Calculated properties

[r2SCAN] Sc4C2O (space group R-3m): (ρλ)_max (worst transport axis) = 259 ×10⁻¹⁶ Ω m²
[r²SCAN with HSE06 band edges] orthorhombic YAgSe2 (space group P212121), Y-on-Ag antisite: unpaired electron count at charge +2 = 0.00, unpaired electron count at charge +1 = 1, unpaired electron count at charge 0 = 0.00
[MACE-MPA-0 (machine-learned potential)] tetragonal Au2CuSbSe4 (space group I-42m): lowest zone-center optical phonon frequency (negative if imaginary) = 15.52 cm^-1
[r2SCAN] CaIrF5 (space group C2/c): zz component of the Ca electric-field-gradient tensor in its principal axis system = -2.52 ×10²¹ V/m², (V_xx − V_yy)/V_zz at the Ca site = 0.32, magnitude of the Ca quadrupole coupling constant = 2.48 MHz, highest pure quadrupole resonance frequency of calcium = 0.527 MHz
[r²SCAN+U] orthorhombic V2SiO4 (110) (space group Pnma), outermost layer 2 O, subsurface SiO, O, V and 2 V: lowest empty surface level below the bottom of the conduction band = 1.42 eV, direction-averaged surface stress (tensile positive) = 0.4 N/m
[r2SCAN] hexagonal Pr3WO6Cl3 (space group P63/m): rms atomic displacement of praseodymium per Cartesian direction at 298 K = 0.072 Å, rms atomic displacement of tungsten per Cartesian direction at 298 K = 0.057 Å, rms atomic displacement of oxygen per Cartesian direction at 298 K = 0.078 Å, rms atomic displacement of chlorine per Cartesian direction at 298 K = 0.092 Å
[r²SCAN+rVV10] rhombohedral CsBiZn2Br8 (space group R-3): 5p orbital population per Cs atom (occupied states) = 6.0, centre of gravity of the occupied Cs 5p states with respect to the top of the valence band = -6.72 eV, 6s orbital population per Bi atom (occupied states) = 2.0, centre of gravity of the occupied Bi 6s states with respect to the top of the valence band = -9.88 eV, 6p orbital population per Bi atom (occupied states) = 2.0, 3d orbital population per Zn atom (occupied states) = 10
[r2SCAN] cubic CuGaCr4Se8 (space group F-43m): magnetic moment = 0.86 μ_B/atom
[r2SCAN] cubic BaSiF6 (space group Fm-3m): band gap pressure coefficient = 73.9 meV/GPa, calculated slope of E_g versus the natural logarithm of volume = -3.57 eV, calculated rate of change of the minimum vertical gap with the natural logarithm of volume = -3.57 eV, bulk modulus = 48.3 GPa
[r2SCAN] hexagonal CaLa5In3 (10-10) (space group P-62m), outermost layer La2In, subsurface CaLaIn: workfunction = 3.20 eV
[r²SCAN and r²SCAN+rVV10] kaolinite (Al2Si2O5(OH)4) (remark: signs depend on the cell's orientation): ionic contribution to the clamped EO tensor element r33 = -2.42 pm/V, ionic contribution to the clamped EO tensor element r13 = -0.34 pm/V, ionic contribution to the clamped EO tensor element r52 = -0.26 pm/V, ionic contribution to the clamped EO tensor element r62 = -0.13 pm/V, ionic contribution to the clamped EO tensor element r53 = 0.21 pm/V, ionic contribution to the clamped EO tensor element r63 = -0.12 pm/V
[r2SCAN] K2PuF7 (space group C2/c): convex hull distance ΔE_hull = 0.0 meV/atom, cohesive energy per atom = 4.46 eV per atom, calculated density = 5.08 g/cm3, E_form (SOC) = -3.379 eV per atom
[r2SCAN] tetragonal Ti3Pt4As4 (space group I-42m): in-plane electron effective mass m*_ab = 0.80 mₑ, c-axis electron effective mass = 0.84 mₑ
[Boltzmann equation in r²SCAN+rVV10] tetragonal Cu3VTe4 (space group I-4c2), temperature: 300: ⟨Γ/ω⟩ (phonon BTE, r2SCAN, 300 K) = 9.98 %
[HSE06] rhombohedral Ge3Sc2Se3Te3 (space group R3m), pressure: 4 GPa: density of states within about 0.4 eV of the Fermi energy = 0.151 states/eV per atom
[r2SCAN] Ba2PbO3 (space group P-1): vib. free energy (50 K) = 36 meV/atom, vib. free energy (100 K) = 31 meV/atom, vib. free energy (200 K) = 11 meV/atom, vib. free energy (298 K) = -20 meV/atom, vib. free energy (600 K) = -155 meV/atom, vib. free energy (1000 K) = -392 meV/atom
[r²SCAN+U+rVV10 shifted to the HSE06 gap] monoclinic Rb2WBr4F2 (space group C2/m): calculated absorption threshold measured from the band-gap energy = 1.00 eV, photon energy at which the direct absorption coefficient reaches 10 μm⁻¹ = 3.56 eV, direct optical absorption coefficient α at λ = 589 nm = 0.00 per μm, theoretical maximum power conversion efficiency of a 0.5 μm thick solar cell from direct absorption = 7.5 %
[HSE06] orthorhombic La2BiTe (space group Cmme): volume per atom = 35.1 Å³/atom
[rev-vdW-DF2] beta-GaS (space group P63/mmc), P63/mmc symmetry prior to optimization: lowest zone-center optical phonon frequency (negative if imaginary) = 24.07 cm^-1, mean phonon thermal conductivity κ_ph at a temperature of 300 K = 20.61 W/(m K), phonon thermal conductivity κ_ph in the plane normal to c at 300 K = 30.00 W/(m K), isotopically pure lattice thermal conductivity κ_pure at 300 K, averaged over x, y and z = 21.95 W/(m K) [measured: thermal conductivity 10 W/(m K) (single crystal, in the basal plane, 295 K, steady-state heat flow)]
[r2SCAN] monoclinic Ag2Au3In2 (space group C2/m): mean atoms-in-molecules (AIM) charge on Ag = -0.02 e, mean atoms-in-molecules (AIM) charge on Au = -0.43 e, mean atoms-in-molecules (AIM) charge on In = 0.67 e
[r²SCAN+rVV10] monoclinic La6SbSe2S3 (space group C2/m): La 5d PDOS at E_F (states/eV/La atom) = 0.65, La 4f PDOS at E_F (states/eV/La atom) = 0.15, Sb 5s PDOS at E_F (states/eV/Sb atom) = 0.002, Sb 5p PDOS at E_F (states/eV/Sb atom) = 0.14, Se 4p PDOS at E_F (states/eV/Se atom) = 0.058, S 3p PDOS at E_F (states/eV/S atom) = 0.043
[r2SCAN] rhombohedral LaAlO3: volume per atom = 10.9 Å³/atom [measured: volume 10.85 Å³/atom (diffraction)]
[r²SCAN+U] PbMn2O6 (space group P-31m): magnetic moment = 0.00 μ_B/atom
[r2SCAN] tetragonal Fe5GeB2 (space group I4/mcm): calculated density = 7.55 g/cm3, energy relative to the most stable decomposition products = 37 meV/atom, cohesive energy per atom = 5.11 eV per atom, total density of states (TDOS) at E_F = 0.47 per eV per atom
[PBEsol] hexagonal ZrNiGe (10-10) (space group P63mc), slab thickness = 3.5 Å: γ_surf = 2.26 J m-2
[r²SCAN+rVV10] Pca21 ZrO2 (110)/R-3c Al2O3 (01-12) stack: work of interfacial separation = 2.00 J m-2, smallest cross-interface atomic separation = 1.81 Å, interface dipole = -0.27 eV
[r2SCAN] tetragonal ordered Pd3Sn0.75Ge0.25 (space group P4/mmm): (ρλ)_max (worst transport axis) = 51.4 ×10⁻¹⁶ Ω m²
[r²SCAN+rVV10] trigonal Hg3UF6 (space group P-31m): 5d orbital population per Hg atom (occupied states) = 10, occupied Hg 5d band center relative to the Fermi level = -7.09 eV, 6d orbital population per U atom (occupied states) = 1.3, occupied U 6d band center relative to the Fermi level = -6.08 eV, 5f orbital population per U atom (occupied states) = 2.5, occupied U 5f band center relative to the Fermi level = -3.29 eV
[HSE06 with spin–orbit coupling] interface of Si with Si0.6875Ge0.1875Sn0.125, strained to Ge0.99Sn0.01 (001): electron barrier from Si into Si0.6875Ge0.1875Sn0.125 = 0.436 eV, hole barrier from Si into Si0.6875Ge0.1875Sn0.125 = -0.186 eV, calculated band gap E_g of Si = 0.442 eV, calculated band gap E_g of Si0.6875Ge0.1875Sn0.125 = 0.693 eV
[r2SCAN] orthorhombic Sc2Pt (001) (space group Pnma): γ_surf = 1.36 J m-2
[r2SCAN] monoclinic Mg3Pt4Si2 (space group C2/m): modulus of rigidity (G) = 37.3 GPa, elastic modulus = 101 GPa, ν = 0.35, calculated density = 10.4 g/cm3, bulk modulus = 92.2 GPa, universal elastic anisotropy (A_U) = 1.4
[r2SCAN] trigonal ordered Hf0.5Ti1.5C (space group P-3m1): volume-normalized absorption cross section of a small nanosphere in water (400–700 nm) = 14 μm²/μm³, volume-normalized absorption cross section of a small nanosphere in water (700–1350 nm) = 7.8 μm²/μm³